{"formula": "orthorhombic GeHgSe", "sg": "No. 31", "xc": "r2SCAN meta-GGA", "remark": "doubtful: it relaxed to a cell whose proportions differ from the given one's by over 8%", "minimum optical phonon frequency ω_min at the Γ point (imaginary modes negative) [cm^-1]": 17.64}
{"formula": "HfZrPtSe6", "sg": "P3m1", "case": "-0.5% biaxial strain in the (0001) plane", "xc": "rVV10", "minimum optical phonon frequency ω_min at the Γ point (imaginary modes negative) [cm^-1]": 20.40}
{"formula": "orthorhombic lanthanum orthotantalate", "case": "-3.6% biaxial strain in the (010) plane", "xc": "DFT (PBEsol)", "minimum optical phonon frequency ω_min at the Γ point (imaginary modes negative) [cm^-1]": 53.38, "average ε∞": 5.122, "mean long-wavelength refractive index": 2.263, "expt.": "unstrained LaTaO4 (monoclinic P21/c): electronic permittivity 4.63 (ceramic, 300 K, infrared reflectivity fit)"}
{"formula": "tetragonal Cl2Rb", "sg": "No. 139", "xc": "DFT (PBEsol)", "minimum optical phonon frequency ω_min at the Γ point (imaginary modes negative) [cm^-1]": 23.78}
{"formula": "monoclinic As2BrClPb4", "sg": "No. 10", "xc": "DFT (PBEsol)", "minimum optical phonon frequency ω_min at the Γ point (imaginary modes negative) [cm^-1]": 30.55}
{"formula": "hexagonal lutetium polonide", "sg": "No. 194", "xc": "r2SCAN meta-GGA", "minimum optical phonon frequency ω_min at the Γ point (imaginary modes negative) [cm^-1]": 71.13}
{"formula": "orthorhombic B4Co2Nb", "sg": "No. 71", "xc": "DFT (PBEsol)", "minimum optical phonon frequency ω_min at the Γ point (imaginary modes negative) [cm^-1]": 198.4, "electron-phonon coupling strength λ": 0.152, "electron mean free path λ (300 K) [nm]": 17.66}
{"formula": "orthorhombic titanium orthosilicate", "sg": "No. 65", "case": "at 20 GPa", "xc": "DFT (PBEsol)", "minimum optical phonon frequency ω_min at the Γ point (imaginary modes negative) [cm^-1]": 100.9, "mean κ_lat (T = 300 K) [W m⁻¹ K⁻¹]": 39.65, "isotopically pure lattice thermal conductivity κ_pure at 300 K, averaged over x, y and z [W m⁻¹ K⁻¹]": 40.15}
{"formula": "hexagonal GeMoRu", "sg": "No. 187", "xc": "HSE06 hybrid DFT", "minimum optical phonon frequency ω_min at the Γ point (imaginary modes negative) [cm^-1]": 105.8}
{"formula": "rhombohedral CdMgSe2", "sg": "No. 160", "xc": "r2SCAN meta-GGA", "minimum optical phonon frequency ω_min at the Γ point (imaginary modes negative) [cm^-1]": 45.17}
{"formula": "trigonal CHfN5Ti5", "sg": "No. 156", "xc": "SevenNet-0 (machine-learned potential)", "minimum optical phonon frequency ω_min at the Γ point (imaginary modes negative) [cm^-1]": 86.97}
{"formula": "rhombohedral CdCl6NaRbSn", "sg": "No. 146", "xc": "PET-MAD-S 1.6 (machine-learned potential)", "minimum optical phonon frequency ω_min at the Γ point (imaginary modes negative) [cm^-1]": 36.84}
{"formula": "trigonal BaO6TeW", "sg": "No. 143", "xc": "r2SCAN meta-GGA", "minimum optical phonon frequency ω_min at the Γ point (imaginary modes negative) [cm^-1]": 58.50, "average ε∞": 3.749, "mean long-wavelength refractive index": 1.936, "birefringence Δn (ne − no)": -0.337}
{"formula": "zincblende indium(III) nitride", "case": "-2.4% biaxial strain in the (001) plane", "xc": "r2SCAN meta-GGA", "minimum optical phonon frequency ω_min at the Γ point (imaginary modes negative) [cm^-1]": 459.9, "mean κ_lat (T = 300 K) [W m⁻¹ K⁻¹]": 118.7, "lattice thermal conductivity perpendicular to the c axis at 300 K [W m⁻¹ K⁻¹]": 114.0, "lattice thermal conductivity κL along c at 300 K [W m⁻¹ K⁻¹]": 128.1, "isotopically pure lattice thermal conductivity κ_pure at 300 K, averaged over x, y and z [W m⁻¹ K⁻¹]": 120.0, "expt.": "unstrained InN (P63mc): thermal conductivity 1.2 W/(cm K); unstrained InN (wurtzite, P63mc): thermal conductivity 1 W/(cm K) (300 K)"}
{"formula": "trigonal HfO6Sn2", "sg": "No. 162", "xc": "HSE06 hybrid DFT", "minimum optical phonon frequency ω_min at the Γ point (imaginary modes negative) [cm^-1]": 108.0}
{"formula": "NaLaHfO4", "sg": "P4/nmm", "xc": "MACE-MPA-0 (machine-learned potential)", "minimum optical phonon frequency ω_min at the Γ point (imaginary modes negative) [cm^-1]": -57.76}
{"formula": "tetragonal Ga2MgSrZn", "sg": "No. 119", "case": "+0.75% biaxial strain in the (110) plane", "xc": "r2SCAN meta-GGA", "minimum optical phonon frequency ω_min at the Γ point (imaginary modes negative) [cm^-1]": 94.20}
{"formula": "MgTe", "sg": "R-3m", "case": "+1% biaxial strain in the (0001) plane, other dimensions held", "xc": "MACE-MPA-0+D3(BJ) (machine-learned potential)", "minimum optical phonon frequency ω_min at the Γ point (imaginary modes negative) [cm^-1]": 61.65}
{"formula": "rhombohedral MoN3TaW", "sg": "No. 146", "xc": "DFT (PBEsol)", "minimum optical phonon frequency ω_min at the Γ point (imaginary modes negative) [cm^-1]": 165.8, "phonon contribution to the basal-plane electrical resistivity at 300 K [μΩ cm]": 27.48, "c-axis electron-phonon resistivity at 300 K [μΩ cm]": 22.28, "electron-phonon coupling strength λ": 0.977, "electron mean free path λ (300 K) [nm]": 2.999}
{"formula": "monoclinic C4O6", "sg": "No. 14", "case": "at 4 GPa", "xc": "r2SCAN+D3(BJ)", "minimum optical phonon frequency ω_min at the Γ point (imaginary modes negative) [cm^-1]": -96.62}
{"formula": "tetragonal Al4InP5", "sg": "No. 119", "xc": "HSE06 hybrid DFT", "minimum optical phonon frequency ω_min at the Γ point (imaginary modes negative) [cm^-1]": 74.61}
{"formula": "rhombohedral AlAsGaN", "sg": "No. 160", "xc": "PET-OMAD-S (machine-learned potential)", "minimum optical phonon frequency ω_min at the Γ point (imaginary modes negative) [cm^-1]": 57.47}
{"formula": "orthorhombic CNi2", "sg": "No. 58", "xc": "r2SCAN meta-GGA", "minimum optical phonon frequency ω_min at the Γ point (imaginary modes negative) [cm^-1]": 120.4}
{"formula": "monoclinic IrPSb", "sg": "No. 14", "case": "+3% biaxial strain in the (001) plane", "xc": "r2SCAN meta-GGA", "minimum optical phonon frequency ω_min at the Γ point (imaginary modes negative) [cm^-1]": 98.09}